Calculated properties

Ba2Mg2Zn (space group No. 15); r²SCAN; μ_0M_s: 0.019 T; spin polarization at the Fermi level: 4 %
Mn2NTi4 (space group No. 227), (331) surface; r²SCAN; surface energy: 2.11 J/m²
Ag5BaSn7 (space group No. 44); r²SCAN; Fermi-level DOS including spin-orbit effects: 0.33 per eV per atom
RuNi3Cu4 (space group Cmm2); HISS; calculated energy gap: 0.00 eV
B3Ba4KO9 (space group No. 40); r²SCAN shifted to the HSE06 gap; RI at 589 nm (along a): 1.75; refractive index n along [010] at λ = 589 nm: 1.75; refractive index at 589 nm for light polarized along c: 1.77
LaMnO6SbSr (space group No. 7); r²SCAN+U and HSE06; C44: 80.4 GPa; C55: 71.6 GPa; C66: 55.9 GPa; C15: 2.4 GPa; C25: -4.4 GPa; C35: 4.3 GPa
CuPr3Si2 (space group No. 62), (101) surface; RPBE; E_ads(N) from RPBE: -1.77 eV
AuPdSc (space group No. 107); r²SCAN; interband ε_2 at 0.5 eV: 19; interband ε_2 at 0.75 eV: 29; interband ε_2 at 1 eV: 29; interband ε_2 at 1.25 eV: 25; interband ε_2 at 1.5 eV: 12; interband ε_2 at 2 eV: 5.3
Rh3Pb2Se2 (space group R-3m); r²SCAN; Fermi-level DOS including spin-orbit effects: 0.43 per eV per atom
GeLa3Pt8 (space group No. 160); r²SCAN; color coordinate L*: 78; CIE a*: -1; CIE b*: 1; chroma in the CIE L*a*b* colour space: 2
BiNbO6Ti (space group No. 1), holes; HSE06 + spin-orbit coupling; peak τ-scaled power factor σS²/τ at 300 K: 19 ×10¹⁰ W/(m K² s); peak τ-scaled power factor σS²/τ at 600 K: 29 ×10¹⁰ W/(m K² s); peak τ-scaled power factor σS²/τ at 900 K: 33 ×10¹⁰ W/(m K² s)
GaMgZn (space group No. 38); r²SCAN; bandwidth of hyperbolic dispersion: 0.00 eV; average interband ε₂ between 800 and 2500 nm: 45
Ba2N3W (space group No. 2); r²SCAN; density-of-states mass of conduction electrons: 1.1 m_e; effective density of states in the conduction band at 300 K: 2.9e+19 cm⁻³; energy separation to the next conduction band: 0.53 eV; valence-band hole effective mass: 8.8 m_e; valence band DOS mass: 13 m_e; VB effective density of states at 300 K: 1.2e+21 cm⁻³
AgBPt2 (space group No. 160), (11-20) surface, 4.5 Å film; HSE06; calculated energy gap: 0.00 eV
BaCaO7V2 (space group No. 62), at 300 K; r²SCAN; κ_L ∥ a (within one 100 nm grain): 0.67 W/(m K); lattice thermal conductivity κ_L of an individual 100 nm crystallite along the b axis: 0.98 W/(m K); lattice contribution to the thermal conductivity along c within one grain of size 100 nm: 0.78 W/(m K)
AlPt2YZn (space group No. 119); r²SCAN; formation energy from the elements: -1.04 eV atom⁻¹
GeS2 (space group P42/nmc); r²SCAN+D3(BJ); mean atomic volume: 22.1 Å^3/atom; vs expt.: GeS2 (I-42d): volume 22.88 Å³/atom (diffraction)
BrCaI2K (space group No. 1), +3% biaxial strain in the (001) plane; HSE06; calculated minimum vertical band gap: 4.886 eV
BaS4Y2 (space group No. 62), V(Ba)^×, Ba-rich; r²SCAN+rVV10; formation enthalpy: 7.73 eV
Au5Sn (space group No. 155), -1.5% biaxial strain in the (0001) plane; r²SCAN; lattice strain perpendicular to the (0001) planes: 1.782 %
BaCu2EuF2Te2 (space group No. 99); r²SCAN; main component V_zz of the EFG tensor at Ba: 0.40 ×10²¹ V/m²; quadrupole asymmetry parameter for barium: 0.00; absolute value of the nuclear quadrupole coupling constant of barium: 2.27 MHz; Ba NQR frequency ν_NQR (highest line): 1.14 MHz; main component V_zz of the EFG tensor at Eu: 7.46 ×10²¹ V/m²; quadrupole asymmetry parameter for europium: 0.00
CaEuPb2 (space group P4/mmm); r²SCAN; avg. Bader vol. (Ca): 16.0 Å^3; avg. Bader vol. (Eu): 22.8 Å^3; avg. Bader vol. (Pb): 41.4 Å^3
angelellite (Fe4O3(AsO4)2) (space group P-1); r²SCAN+U; calculated E_g^dir: 2.42 eV
Sn3Ge3Se5Te (space group P3m1), Bi substituting for Sn (site 2 of 3), 1 in 9; PBEsol; ΔE_sub: 0.64 eV
H4KRb2Tl (space group No. 65), on the lattice of CsRb2KH4; rev-vdW-DF2; minimum optical phonon frequency ω_min at the Γ point (imaginary modes negative): -331.5 1/cm
V14MoAu (space group P4/mmm); r²SCAN; mean Bader effective charge Q_B of V: 0.22 e; mean Bader effective charge Q_B of Mo: -1.10 e; mean Bader effective charge Q_B of Au: -1.93 e
AlSi4Y4 (space group No. 12); r²SCAN; free-carrier plasma energy without interband screening: 2.84 eV; minimum unscreened plasma energy over polarizations: 2.51 eV; energy of the lowest plasmon mode: 15.10 eV; solar energy absorption of an opaque layer: 51 %; visible light transmittance of a 10 nm film: 25 %; bandwidth of hyperbolic dispersion: 0.00 eV
CaGaZn (space group No. 194); r²SCAN; main component V_zz of the EFG tensor at Ca: 0.19 ×10²¹ V/m²; quadrupole asymmetry parameter for calcium: 0.00; absolute value of the nuclear quadrupole coupling constant of calcium: 0.184 MHz; Ca NQR frequency ν_NQR (highest line): 0.039 MHz; main component V_zz of the EFG tensor at Zn: 8.42 ×10²¹ V/m²; quadrupole asymmetry parameter for zinc: 0.00
La2InGaO6 (space group R-3); TASK (remark: doubtful); hole conductivity effective mass (directional harmonic mean): 1.457 m_e
C14H6Br2O2 (space group No. 2), at 2 GPa; PET-OMat-S+D3(BJ) (machine-learned potential); mean atomic volume: 10.4 Å^3/atom; vs expt.: C14H6Br2O2 (P-1) at ambient pressure: volume 11.91 Å³/atom (100 K, diffraction)
HfSnPtS6 (space group P3m1); PBEsol; hole conductivity effective mass (directional harmonic mean): 1.227 m_e
Li4TiS4 (space group I-42m); WC; bulk modulus B: 25 GPa